Simulation summary

r2SCAN shifted to the HSE06 gap gives IrBi₂LiO₆ in P2₁/c, No. 14 a calculated onset above band gap of 0.17 eV, an onset of direct absorption at 10 per μm of 1.63 eV, a direct absorption at 589 nm of 42 per μm and an efficiency of an ideal solar cell 0.5 μm thick by direct absorption of 27.5 %.

r²SCAN predicts that PdPt4Sb2 in P4/mmm (remark: metallic, and in good metals electrons carry most of the heat) has a bulk over shear modulus of 3.97, a longitudinal sound speed of 3.99 km/s, a transverse sound speed of 1.73 km/s, a mean sound speed of 1.96 km/s, a Debye temperature of 223 K and a minimum lattice thermal conductivity of 0.61 W/(m K).

MACE-MPA-0 (machine-learned potential) gives ZrSi3C4 in Amm2 a volume of 11.9 Å³/atom.

r2SCAN+U predicts that VOF₂ in Cc, No. 9 has a quadrupole coupling size (O) of 0.536 MHz and a highest NQR line (O) of 0.160 MHz.

r²SCAN predicts that Hf4MnZn3 in P4/mmm has a mean Bader charge (Hf) of 1.13 e, a mean Bader charge (Mn) of -1.29 e and a mean Bader charge (Zn) of -1.08 e.

r2SCAN + SOC gives electron transport in AuY₃O₆ in P-1, No. 2 a highest power factor over relaxation time (300 K) of 8.6 ×10¹⁰ W/(m K² s), a highest power factor over relaxation time (600 K) of 17 ×10¹⁰ W/(m K² s) and a highest power factor over relaxation time (900 K) of 21 ×10¹⁰ W/(m K² s).

r²SCAN gives the Zr₅C₄N (10-11) surface in R-3m, No. 166 (outermost layer half a layer of N, subsurface Zr) an outer atoms move out from slab middle (N) of -0.34 Å.

r²SCAN predicts that Fe2RhPd3 in Cmmm has an elastic constant (C44) of 106 GPa, an elastic constant (C55) of 105 GPa and an elastic constant (C66) of 92.4 GPa.

r²SCAN gives a random mixed crystal of Ti₀.₇₅Ta₀.₂₅Fe₂ in P6₃/mmc, No. 194 a mixing energy of 5.8 meV/atom, an interaction parameter of 0.093 eV per shared site, a net spin moment of 1.20 μB/atom, a density of 8.01 g/cm³ and a volume above Vegard's law of -0.1 %.

r²SCAN predicts that ferroelectric TaLiO₃ in R3c, No. 161 has a volume of 10.5 Å³/atom. As measured, it has a volume of 10.56 Å³/atom (diffraction).

r²SCAN gives RuMn₈Nb₃ in P3m1, No. 156 a mean Bader basin volume (Nb) of 15.8 Å³, a mean Bader basin volume (Mn) of 13.1 Å³ and a mean Bader basin volume (Ru) of 19.5 Å³.

DFT-LDA gives rhombohedral Al₄C₃ a volume of 11.1 Å³/atom. As measured, it has a volume of 11.42 Å³/atom (diffraction).

r²SCAN predicts that Sn₈In₂Ba in C2/m, No. 12 has a volume of 30.5 Å³/atom.

r²SCAN predicts that NbOF₃ in P2₁2₁2₁, No. 19 (remark: signs depend on the cell's orientation) has an electrons' part of the Pockels coefficient (r63) of 0.10 pm/V, an electrons' part of the Pockels coefficient (r52) of 0.12 pm/V and an electrons' part of the Pockels coefficient (r41) of 0.10 pm/V.

r²SCAN predicts that SrPt2SbAs in P4/nmm has a quadrupole coupling size (Sb) of 33.5 MHz, a highest NQR line (Sb) of 10.0 MHz, a field gradient Vzz (As) of -7.32 ×10²¹ V/m², a field gradient's asymmetry (As) of 0.00, a quadrupole coupling size (As) of 55.0 MHz and a highest NQR line (As) of 27.5 MHz.

r²SCAN gives TbOCl in P4/nmm a shear modulus of 40.8 GPa, a Young's modulus of 106 GPa, a Poisson ratio of 0.29, a density of 6.86 g/cm³, a hydrostatic bulk modulus of 79.8 GPa and a universal anisotropy index of 1.2.

HSE predicts that Fe migration by the interstitial mechanism in MoS2 in P63/mmc (bulk 2H, charge +1, unpaired electrons: 3) has a migration barrier (within the (0 0 1) plane) of 0.39 eV.

r2SCAN+rVV10 predicts that GeTe in R-3m, No. 166 has a density of states within about 0.4 eV of the Fermi level of 0.110 states/eV per atom and an energy relative to the R3m structure of -20.96 meV/atom.

r²SCAN gives Nd4Si2O7Se3 in I41/amd an isochoric specific heat at 298 K of 0.317 J/(g K).

r2SCAN+rVV10 predicts that AuSb in Pmma, No. 51 has a density of 11.86 g/cm³ and a states at Fermi level of 0.44 per eV per atom.

r²SCAN predicts that LaYCuAg in P4mm has a formation energy of -0.23 eV/atom.

rMS-RPBEl predicts that TiW2Mo4Al in R3m (R3m order with 75% unlike pairs) has a density of states within about 0.4 eV of the Fermi level of 0.826 states/eV per atom.

r²SCAN predicts that GaRh₂As in P2₁/c, No. 14 has a volume of 15.3 Å³/atom.

r²SCAN gives TiMgN₂ in Pnma, No. 62 an electron effective mass of 0.70 m_e.

r2SCAN+U+rVV10 predicts that VO(SO₄)·6H₂O in P-1, No. 2 has a bulk over shear modulus of 2.20, a longitudinal sound speed of 4.71 km/s, a transverse sound speed of 2.51 km/s, a mean sound speed of 2.80 km/s, a Debye temperature of 406 K and a minimum lattice thermal conductivity of 1.3 W/(m K).

r²SCAN gives GaInBa₂O₅ in Imma, No. 74 (for T = 300 K) a median free path (heat carriers) of 3.6 nm, a median speed (heat carriers) of 2.4 km/s and a median lifetime (heat carriers) of 2.2 ps.

r2SCAN+rVV10 with HSE06 band edges predicts that CaFI on Bi2Se3 (remark: this method failed a lab check: barrier for holes) has a hole barrier from the lower sheet into the upper of 0.699 eV.

PET-OMat-S (machine-learned potential) gives Ga₂CS in P-4m2, No. 115 a formation energy of -0.12 eV/atom.

HSE12+SOC predicts that Mg2PdGa3 in Pmm2 has a calculated band gap of 0.00 eV.

r²SCAN predicts that rock-salt SrSe in Fm-3m, No. 225 has a lattice constant a of 6.274 Å. Experiment gives it a = 6.246 Å (rock salt).

r2SCAN+D3(BJ) gives ZnBaAsI in R-3m, No. 166 a volume of 32.3 Å³/atom.

GAM gives the point defect Ag_{Na} in Au₃LiNa₂ in P6₃/mmc, No. 194 (on 1 of 12 sublattice sites) a density of states within about 0.4 eV of the Fermi level of 0.282 states/eV per atom.